crystal, space group, case, lab value, functional, result
VMnOs2, "Fm-3m, no. 225", -, -, r2SCAN meta-GGA, total magnetic moment per atom 0.97 Bohr magnetons per atom
Sn4TeSeS6, "C2, no. 5", superlattice period 1 + 1, -, DFT (PBEsol), average volume per atom 29.3 Å³ per atom
Ta2PdS6, C2/m, "sheet, 2 layers", -, PBE+D3(BJ), energy of cleavage 0.54 J m-2
Ta2VNbC2, "P3m1, no. 156", -, -, MACE-MPA-0 (machine-learned potential), arithmetic mean of the Voigt and Reuss shear moduli 110.5 GPa; Hill Young's modulus E_H 290.4 GPa; elastic stiffness constant C11 451.3 GPa; elastic stiffness constant C12 165.6 GPa; elastic stiffness constant C13 161.9 GPa; elastic stiffness constant C33 459.7 GPa
Li12CaHg, Fm-3c, -, -, r2SCAN meta-GGA, average volume per atom 21.9 Å³ per atom
ordered Ta0.4Nb0.6, "I4/mmm, no. 139", -, -, r2SCAN meta-GGA, C* 5; lightness index L* 74; CIELAB b* -4; minimum plasma energy over polarizations 8.06 eV; LSPR quality factor −ε′/ε″ (λ = 633 nm) 0.18; reflectance R at λ = 633 nm 49 %
Ca2HgBr6, "P-31m, no. 162", "gap: HSE06, wavelength: 589, thickness: 500", -, "an independent-particle absorption spectrum (PBE, shifted to HSE06's gap)", calculated absorption onset relative to the band gap 0.12 eV; polarization anisotropy of the absorption onset 0.31 eV; optical absorption coefficient α at 589 nm 0.00 per μm; theoretical maximum solar cell efficiency for a film 500 nm thick 7.6 %
CsNbN2, "Fd-3m, no. 227", -, -, HSE06 hybrid DFT, formation energy -0.85 eV atom⁻¹
orthorhombic tin(II) sulfide, "Pnma, no. 62", "two-dimensional crystal, 2-layer slab", -, r2SCAN+rVV10, energy of cleavage 0.52 J m-2
hcp cadmium metal, -, -, -, DFT (PBE), "bulk resistivity × MFP, c direction 10.07 10⁻¹⁶ Ω m²"
AgZnPS4, "I-4, no. 82", -, -, DFT (PBEsol), softest optical mode frequency at q = 0 (negative if unstable) 54.88 cm⁻¹; lattice thermal conductivity (κ_xx + κ_yy + κ_zz)/3 at 300 K 2.217 W/m-K; lattice thermal conductivity κ_⊥ (normal to c) at 300 K 2.153 W/m-K; lattice contribution to the c-axis thermal conductivity at 300 K 2.344 W/m-K; mean κ_lat of the monoisotopic crystal at T = 300 K 2.227 W/m-K
BiIrTe, "R3, no. 146", -, -, rev-vdW-DF2, total magnetic moment per atom 0.00 Bohr magnetons per atom
Mg2La, Fd-3m, -, "volume 28.49 Å³/atom (295 K, diffraction)", DFT (PBE), average volume per atom 28.1 Å³ per atom
Cu2CoMnS4, I-42m, -, -, r2SCAN meta-GGA, crystallographic density D_x 4.06 g/cc; decomposition energy (negative if stable) 137 meV atom⁻¹; E_coh per atom 3.90 eV atom⁻¹; DOS(E_F) 0.38 per eV per atom
cadmium(II) chloride, "R-3m, no. 166", "two-dimensional crystal, 4-layer slab", -, HSE06@PBE, surface electron affinity (EA) 4.05 eV
tetragonal scheelite BVO, "I4_1/a, no. 88", -, -, r2SCAN meta-GGA, total magnetic moment per atom 0.00 Bohr magnetons per atom
Gd6OsBi2, "P-62m, no. 189", -, -, r2SCAN+rVV10, crystallographic density D_x 10.15 g/cc; decomposition energy (negative if stable) -30 meV atom⁻¹; E_coh per atom 5.02 eV atom⁻¹; DOS(E_F) 0.73 per eV per atom
YbZnSi, "P6_3/mmc, no. 194", -, -, HSE06 hybrid DFT, crystallographic density D_x 7.02 g/cc
LaLuSc2O6, "Pmc2_1, no. 26", -, -, HSE06 hybrid DFT, calculated bandgap 6.12 eV
LiAgGe, "P6_3mc, no. 186", same cell size and shape as LiGaGe, -, r2SCAN meta-GGA, calculated bandgap 0.00 eV
Rh3Ga3Ge4, R-3m, -, -, r2SCAN meta-GGA, total magnetic moment per atom 0.00 Bohr magnetons per atom
δ-gallium(II) selenide, "P6_3mc, no. 186", "two-dimensional crystal, 2-layer slab", "GaSe (P63mc): band gap 2.3 eV (film, 3 layers, 77 K, scanning tunnelling spectroscopy)", HSE06@PBE, calculated bandgap 2.34 eV
InGa3As2Sb2, "Pm, no. 6", -, -, DFT (PBE), calculated bandgap 0.00 eV
NaP2N3F2, Cm, -, -, an optimally tuned hybrid (PBE-based), calculated difference between the minimum direct gap and the fundamental gap with the optimally tuned hybrid functional 0.43 eV; optimally tuned short-range exact-exchange fraction 31.2 %; Wannier spread Ω of the orbital used for tuning 2.05 Å²